Within PET-OMAD-S (machine-learned potential), tetragonal ordered Sc0.8In0.2N (I4/m) (remark: without LO-TO splitting) is found to have a highest Γ-point phonon frequency of 550 cm⁻¹.
monoclinic CeVO3 (cerium(III) vanadium(III) oxide) (P21/c) was studied in r²SCAN+U (remark: without LO-TO splitting), where its highest Γ-point phonon frequency equals 676 cm⁻¹.
Within DFT-r2SCAN, monoclinic Ba4LuO10Y3 (Cm) (remark: without LO-TO splitting) is found to have a highest Γ-point phonon frequency of 648 cm⁻¹.
Within SevenNet-l3i5 (machine-learned potential), NbCoNiAl (F-43m) (+1% uniaxial strain along [111]) (remark: without LO-TO splitting) is found to have a highest Γ-point phonon frequency of 256 cm⁻¹.
Within r²SCAN+D3(BJ), Cl (I4/m) (remark: without LO-TO splitting) is found to have a highest Γ-point phonon frequency of 496 cm⁻¹. When Cl (Cmce) is measured, the highest zone-centre phonon is 539 cm⁻¹ (Raman spectroscopy).
rhombohedral LiNTeTh (R-3m) was studied in DFT-PBEsol (remark: without LO-TO splitting), where its highest Γ-point phonon frequency equals 559 cm⁻¹.
layered perovskite strontium orthotitanate was studied in r²SCAN+D3(BJ)-ATM (remark: without LO-TO splitting), where its highest Γ-point phonon frequency equals 569 cm⁻¹. As measured, it has a highest zone-centre phonon of 578 cm⁻¹ (powder, Raman).
Cu2CdSnSe2Te2 (Fmm2) was studied in DFT-r2SCAN (remark: without LO-TO splitting), where its highest Γ-point phonon frequency equals 208 cm⁻¹.
Within DFT-r2SCAN, Ba(O2)3 (Pbca) (remark: has imaginary modes; without LO-TO splitting) is found to have a highest Γ-point phonon frequency of 1394 cm⁻¹.
Zr2Se (P63/mmc) (+0.5% biaxial strain in the (11-20) plane) was studied in GFN1-xTB (tight binding) (remark: doubtful: it relaxed to a cell whose proportions differ from the given one's by over 8%; without LO-TO splitting), where its highest Γ-point phonon frequency equals 148 cm⁻¹.
Within DFT-PBEsol, trigonal BaO6PtS (P312) (remark: without LO-TO splitting) is found to have a highest Γ-point phonon frequency of 730 cm⁻¹.
Within DFT (LDA), tetragonal AgAs2Ga3Se2 (P-4m2) (ε_biax = +2.4% in the (110) plane) (remark: without LO-TO splitting) is found to have a highest Γ-point phonon frequency of 277 cm⁻¹.
cubic GeIrMnTi (F-43m) was studied in DFT-r2SCAN (remark: without LO-TO splitting), where its highest Γ-point phonon frequency equals 265 cm⁻¹.
tetragonal CsLi2RbTe2 (P4mm) was studied in SevenNet-l3i5 (machine-learned potential) (remark: without LO-TO splitting), where its highest Γ-point phonon frequency equals 257 cm⁻¹.
Within MACE-MPA-0 (machine-learned potential), cubic Ir2Li (Fd-3m) (remark: without LO-TO splitting) is found to have a highest Γ-point phonon frequency of 221 cm⁻¹.
Within DFT-HSE06, hexagonal BaMgOPo (P63mc) (remark: without LO-TO splitting) is found to have a highest Γ-point phonon frequency of 636 cm⁻¹.
ZnTl2SnAs4 (I-42m) was studied in MACE-MPA-0 (machine-learned potential) (remark: without LO-TO splitting), where its highest Γ-point phonon frequency equals 195 cm⁻¹.
alpha-vanadium(V) oxide (+1.5% uniaxial strain parallel to [010]) was studied in DFT-PBEsol (remark: without LO-TO splitting), where its highest Γ-point phonon frequency equals 1021 cm⁻¹. Experimentally, unstrained V2O5 (Pmmn) has a highest zone-centre phonon of 992 cm⁻¹ (Raman spectroscopy).
CsCl-type RhIn (Pm-3m) (-3% biaxial strain in the (001) plane) was studied in BEEF-vdW (remark: without LO-TO splitting), where its highest Γ-point phonon frequency equals 174 cm⁻¹.
Sr2RuGa (R3m) was studied in DFT-PBEsol (remark: without LO-TO splitting), where its highest Γ-point phonon frequency equals 249 cm⁻¹.
Within PET-OMat-S (machine-learned potential), monoclinic Pd6Sc4TiV (C2/m) (remark: without LO-TO splitting) is found to have a highest Γ-point phonon frequency of 237 cm⁻¹.
Within DFT-r2SCAN, cubic CaF6Hf (remark: without LO-TO splitting) is found to have a highest Γ-point phonon frequency of 640 cm⁻¹.
Within DFT-PBEsol, cubic ordered Mg0.25Zn0.75Te (P-43m) (ε_biax = -1.5% in the (110) plane) (remark: without LO-TO splitting) is found to have a highest Γ-point phonon frequency of 274 cm⁻¹.
trigonal Cl4Sb4Se3Te (P3m1) was studied in PET-OMAD-S+D3(BJ) (machine-learned potential) (remark: without LO-TO splitting), where its highest Γ-point phonon frequency equals 225 cm⁻¹.